First-principles data

* AlY4TeSe2 in P2/m, #10: r2SCAN+rVV10 ΔEf -1.5 eV per atom
* Mo4Nd2LiRbO16 in C2/c, #15: DFT (r2SCAN) ΔEf -2.6 eV per atom
* NaTeO2Cl in P2_1/m, #11: r2SCAN shifted to the HSE06 gap long-wavelength refractive index 1.93, ion-clamped dielectric constant 3.73, RI at 589 nm 1.99, optical anisotropy Δn in the long-wavelength limit 0.196, optical birefringence at 589 nm 0.226, V-number 23
* CuGe2P3 in Cc: r2SCAN + spin-orbit coupling (remark: The undoped crystal's own electrons and holes change the coefficient by 10 μV/K or more up to 10¹⁸ per cm³ at 300 K, up to 10¹⁹ at 600 K and up to 10²⁰ at 900 K, and the second set's often at heavier doping and lower temperature too. Those values, of which some even have their sign reversed, hang on the gap, and on giving electrons and holes the same relaxation time. r2SCAN usually makes a gap too narrow. HSE06 gives these bands a gap of 0.64 eV) thermopower of the undoped material at 300 K assuming DOS-proportional scattering -160 uV/K, thermopower of the undoped material at 600 K assuming DOS-proportional scattering -121 uV/K, thermopower of the undoped material at 900 K assuming DOS-proportional scattering -89 uV/K
* Ag2MgO2 in I-42d: DFT (r2SCAN) ΔEf -1.1 eV per atom
* B4PAsSb2 in Pmm2, #25, at a pressure of 6 GPa: PBEsol+D3(BJ) calculated band gap 0.2 eV
* β-trisilicon tetranitride, Mg_Si-C_Si: PBE0 (0/-) level relative to the valence band maximum 2.42 eV, (-/2-) level relative to the valence band maximum 2.58 eV
* Au4CaSr in Immm, #71: DFT (r2SCAN) rigidity modulus 19.2 GPa, E 52.3 GPa, Poisson ratio (ν) 0.36, ρ 10.5 g/cm3, hydrostatic bulk modulus 54.7 GPa, universal anisotropy index (5G_V/GR + KV/KR − 6) 1.1
* ZrMoSb4 in Cm: DFT (r2SCAN) Zr 4d PDOS at EF (states/eV/Zr atom) 0.12, Mo 4d PDOS at EF (states/eV/Mo atom) 0.12, Sb 5s PDOS at EF (states/eV/Sb atom) 0.003, Sb 5p PDOS at EF (states/eV/Sb atom) 0.037
* TaMnRuGa in F-43m, neutral Ru-on-Ta antisite, 32-atom cell, from the pure elements: DFT (r2SCAN) (remark: doubtful) defect formation energy 0.6 eV
* P4/nmm LaOCl(001)/P-3m1 Ge2As2Te5(0001) interface: r2SCAN+rVV10 with HSE06 band edges barrier height for holes going from LaOCl to Ge2As2Te5 -3.21 eV, barrier height for electrons going from Ge2As2Te5 to LaOCl 1.94 eV
* Zn2P2S7 in C2, #5, temp. 300 K: DFT (r2SCAN) lattice thermal conductivity 4.9 W m⁻¹ K⁻¹, κL (isotopically pure) 5.0 W m⁻¹ K⁻¹, lattice thermal conductivity κL for 100 nm grains 2.5 W m⁻¹ K⁻¹, thermal diffusivity due to phonons 3.0 mm²/s, CV/V 1.63 MJ/(m³ K), heat-capacity-weighted relative anharmonic linewidth (% of phonon frequency) 1.9
* HfWMn in Imma: DFT (r2SCAN) C11 321 GPa, C12 108 GPa, C13 101 GPa, C22 376 GPa, C23 140 GPa, C33 272 GPa
* Co20Mn3B6 in Fm-3m, #225: DFT (r2SCAN) ρ 8.23 g/cm3, energy above the convex hull of competing phases 44 meV/atom, cohesive energy 5.01 eV per atom, N(EF) 0.75 per eV per atom
* BT2 in C2, #5: hybrid DFT (HSE06) calculated band gap 3.7 eV; vs experimental value: optical gap = 3.4 eV (roughly, at an unstated temperature, from the optical absorption edge, on a single crystal)
* NbAgRb2S4 in Fddd, #70, (001) slab, top layer Rb, then 2 S, from the bulk band edges: hybrid DFT (HSE06) E_vac − E_CBM 2.2 eV